First-principles data

Formula & Space group & experiment & Functional & Remark & Result \\
\hline
amorphous Zn67Ga33 oxide & - & - & r2SCAN+rVV10 & a learned potential made the glass & density 5.417 g/cm³; Young's modulus 99.580 GPa; mean coordination of the cations 4.243; mean bond length 1.947 Å; formation energy -1.717 eV/atom \\
orthorhombic MgPt3O6 & Cmmm & - & r2SCAN & - & density 10.46 g/cm³; energy above competing phases -42 meV/atom; cohesive energy 4.71 eV/atom \\
monoclinic AgBiSnS3 & P21/m & - & r2SCAN+rVV10 & - & density 6.06 g/cm³ \\
Ac4Cd4AsP3O4 & I4mm & - & r2SCAN & - & density 7.662 g/cm³; mean distance to the nearest neighbour 2.594 Å; lattice constant a 6.053 Å; lattice constant c 18.81 Å; mean distance from P to its 4 nearest neighbours 2.701 Å; mean distance from As to its 4 nearest neighbours 2.764 Å \\
tetragonal LaCo2Ge2 & I4/mmm & a = 4.11, c = 10.26 Å (powder X-ray diffraction) & PBEsol & - & density 8.072 g/cm³; mean distance to the nearest neighbour 2.493 Å; lattice constant a 4.003 Å; lattice constant c 10.32 Å; mean distance from the Co site to its 4 nearest neighbours 2.327 Å \\
Te-Ge-As-Se glass (13 at.% Ge, 8 at.% As and 7 at.% Se, balance Te) & - & - & r2SCAN+rVV10 & a learned potential made the glass & density 5.380 g/cm³; Young's modulus 18.204 GPa; mean coordination 2.430; mean bond length 2.682 Å; formation energy 0.071 eV/atom \\
PaMo3O10 & P6mm & - & r2SCAN+U & - & density 6.03 g/cm³; energy above competing phases 13 meV/atom \\
cubic NbBe & Pm-3m & - & r2SCAN+rVV10 & - & density 6.32 g/cm³; energy above competing phases 246 meV/atom; cohesive energy 5.26 eV/atom; states at Fermi level 0.72 per eV per atom \\
Sr2PdAg3Sb4 & P-4m2 & - & r2SCAN+rVV10 & - & density 7.24 g/cm³ \\
trigonal MgHg2SeTe2 & P3m1 & - & r2SCAN & - & density 6.388 g/cm³; mean distance to the nearest neighbour 2.739 Å; lattice constant a 4.541 Å; lattice constant c 11.06 Å; mean distance from the Mg site to its 4 nearest neighbours 2.783 Å \\
orthorhombic PaMnSi2 & Pnma & - & r2SCAN+rVV10 & - & density 8.49 g/cm³; energy above competing phases -9 meV/atom; cohesive energy 5.54 eV/atom; states at Fermi level 0.75 per eV per atom \\
SrHfP2 & I-42d & - & r2SCAN & - & density 4.88 g/cm³; energy above competing phases 319 meV/atom; cohesive energy 4.81 eV/atom \\
silicon phosphorus potassium oxide glass (P/(Si+P+K) = 0.2, K/(Si+P+K) = 0.12) & - & - & r2SCAN+rVV10 & a learned potential made the glass & density 2.316 g/cm³; Young's modulus 46.782 GPa; mean coordination of the cations 4.383; mean bond length 1.860 Å; formation energy -2.783 eV/atom \\
rhombohedral LuGaO3 & R-3 & LuGaO3 (phase not stated): density 8.8 g/cm³ & r2SCAN & - & density 8.44 g/cm³; energy above competing phases 121 meV/atom; cohesive energy 6.02 eV/atom \\
tetragonal LiBa2CuO4 & P4/mmm & - & HSE06 & - & density 5.611 g/cm³; mean distance to the nearest neighbour 2.124 Å; lattice constant a 5.690 Å; lattice constant c 3.740 Å; mean distance from Ba to its 8 nearest neighbours 2.750 Å \\
tetragonal UW4C4 & P4/m & - & r2SCAN & - & density 15.4 g/cm³ \\
monoclinic BaZr9C6O6 & C2/m & - & r2SCAN & - & density 5.66 g/cm³; energy above competing phases 69 meV/atom; cohesive energy 7.37 eV/atom; states at Fermi level 0.12 per eV per atom \\
orthorhombic TaFeSi & Pnma & - & r2SCAN & - & density 10.75 g/cm³; energy above competing phases -63 meV/atom; cohesive energy 6.29 eV/atom; states at Fermi level 0.57 per eV per atom \\
tetragonal LaMo2Si2N & I4/mmm & - & r2SCAN & - & density 6.549 g/cm³; mean distance to the nearest neighbour 2.166 Å; lattice constant a 3.931 Å; lattice constant c 13.16 Å; mean distance from the Mo site to its 4 nearest neighbours 2.506 Å \\
indium gallium silicon zinc oxide glass (In0.76Ga0.11Si0.07Zn0.06O1.505) & - & - & r2SCAN+rVV10 & a learned potential made the glass & density 6.342 g/cm³; Young's modulus 104.505 GPa; mean coordination of the cations 5.326; mean bond length 2.096 Å; formation energy -1.891 eV/atom \\
Ba5NiO2 & P-1 & - & r2SCAN & - & density 3.55 g/cm³; energy above competing phases 28 meV/atom; cohesive energy 3.94 eV/atom; states at Fermi level 0.59 per eV per atom \\
zinc silicon indium gallium oxide glass (Si/(Zn+Si+In+Ga) = 0.24, In/(Zn+Si+In+Ga) = 0.12, Ga/(Zn+Si+In+Ga) = 0.08) & - & - & r2SCAN+rVV10 & a learned potential made the glass & density 4.795 g/cm³; Young's modulus 89.213 GPa; mean coordination of the cations 4.300; mean bond length 1.921 Å; formation energy -2.060 eV/atom \\
Fr2PtSb2 & Cmcm & - & r2SCAN+rVV10 & - & density 7.34 g/cm³; energy above competing phases -23 meV/atom \\
Ti3Mn2In & P4/mmm & - & r2SCAN & - & density 6.79 g/cm³; energy above competing phases 46 meV/atom; cohesive energy 3.99 eV/atom; states at Fermi level 0.40 per eV per atom \\
non-crystalline Cu-Si (34 at.% Si, balance Cu) & - & - & r2SCAN & a learned potential made the glass; some cells are partly ordered & density 6.72 g/cm³ \\
orthorhombic Ru2P2Se & Cmmm & - & r2SCAN+rVV10 & - & density 7.49 g/cm³; energy above competing phases 338 meV/atom; cohesive energy 4.98 eV/atom; states at Fermi level 0.65 per eV per atom \\
monoclinic Mg3Al14O24 & Cm & - & r2SCAN & - & density 3.61 g/cm³; energy above competing phases 21 meV/atom; cohesive energy 6.27 eV/atom \\
hexagonal Ta2GaGe & P63/mmc & - & r2SCAN & - & density 11.64 g/cm³; mean distance to the nearest neighbour 2.592 Å; lattice constant a 3.609 Å; lattice constant c 12.75 Å; mean distance from the Ge site to its 6 nearest neighbours 2.559 Å \\
Nd3WCr2B12 & Cmmm & - & r2SCAN & - & density 7.28 g/cm³; energy above competing phases 5 meV/atom; states at Fermi level 0.07 per eV per atom \\
Ba2Zn7Ga & P-4m2 & - & r2SCAN & - & density 6.06 g/cm³ \\
Sc4C2SI & R-3m & - & r2SCAN & - & density 4.41 g/cm³; energy above competing phases 12 meV/atom; cohesive energy 5.67 eV/atom; states at Fermi level 0.23 per eV per atom \\
U3Ni2Si7 & Pm & - & r2SCAN & - & density 8.51 g/cm³; energy above competing phases 39 meV/atom; cohesive energy 5.37 eV/atom; states at Fermi level 0.46 per eV per atom \\